What is the first electron affinity of manganese? It is zero or negative, since the atom doesn't bind an extra electron.

For iron, the first electron affinity is 0.15 eV.